Within r²SCAN, HfPdIn2 [#123] is found to have a mean atomic volume of 19.4 A^3/atom.

Within OFR2, BaCa2Mg [#99] is found to have a mean atomic volume of 40.7 A^3/atom.

La5AgZn2 [#72] was studied in r²SCAN, where its mean atomic volume equals 30.1 A^3/atom.

Within r²SCAN, VFeRu2 [#123] is found to have a mean atomic volume of 13.3 A^3/atom.

Within HSE06, La2AgAs2O [#12] is found to have a mean atomic volume of 22.4 A^3/atom.

Within optB86b-vdW, Ru3Sb2 [#164] is found to have a mean atomic volume of 17.9 A^3/atom.

In2AlPSb2 [#8] (at 2 GPa) was studied in PET-OMat-S (machine-learned potential), where its mean atomic volume equals 29.5 A^3/atom.

Pb2GeSiTe8 [#12] was studied in r²SCAN, where its mean atomic volume equals 34.9 A^3/atom.

Within r²SCAN, Pt5Zn2Al [Pbam] is found to have a mean atomic volume of 14.5 A^3/atom.

Within HSE06, VSe (vanadium(II) selenide) [#194] (+1% biaxial strain in the (0001) plane) (remark: not the ground state) is found to have a mean atomic volume of 19.7 A^3/atom. Measurements on unstrained VSe (P63/mmc) find a volume of 16.59 Å³/atom (diffraction).

Within r²SCAN, Ca3W2N6 [#139] is found to have a mean atomic volume of 13.5 A^3/atom.

SrZn2Cl4F2 [#12] was studied in SevenNet-0+D3(BJ) (machine-learned potential), where its mean atomic volume equals 21.4 A^3/atom.